Calculated properties

* Au₄B [R-3m]: DFT (LDA) (remark: doubtful: it includes the strain energy of another functional's geometry) heat of formation 0.29 eV atom⁻¹
* SrGa₂Si₂ [P-3m1]: DFT-r2SCAN heat of formation -0.27 eV atom⁻¹
* Sn3Si2Ge [Imm2]: LAK (remark: doubtful: it includes the strain energy of another functional's geometry) heat of formation 0.14 eV atom⁻¹
* Ca₃Zn₃Cd [Imm2]: r2SCAN+SOC (remark: doubtful: it includes the strain energy of another functional's geometry) heat of formation -0.26 eV atom⁻¹
* Cs₃FeI₄F [Cm]: r2SCAN+U heat of formation -1.65 eV atom⁻¹
* CuAg₈ [I4/mmm]: DFT-r2SCAN heat of formation 0.03 eV atom⁻¹
* Ag₈InSbBi₂ [P-4m2], superlattice period 1 + 1: r2SCAN+D3(BJ)-ATM heat of formation 0.10 eV atom⁻¹
* Fe₅Co [P-1]: DFT-r2SCAN heat of formation -0.07 eV atom⁻¹
* Sr₄Ca₂P₃At₃ [C2/m]: DFT-PBEsol heat of formation -1.42 eV atom⁻¹
* SrNi2Ga2 [Fddd]: optB88-vdW (remark: doubtful: it includes the strain energy of another functional's geometry) heat of formation -0.46 eV atom⁻¹
* Zr₂Co [I4/mcm]: RPBE heat of formation -0.25 eV atom⁻¹ [experimental value: formation enthalpy -79.19 kJ/mol (298 K, direct synthesis calorimetry)]
* cadmium gallium selenide [P-42m]: PET-OMat-S (machine-learned potential) heat of formation -0.60 eV atom⁻¹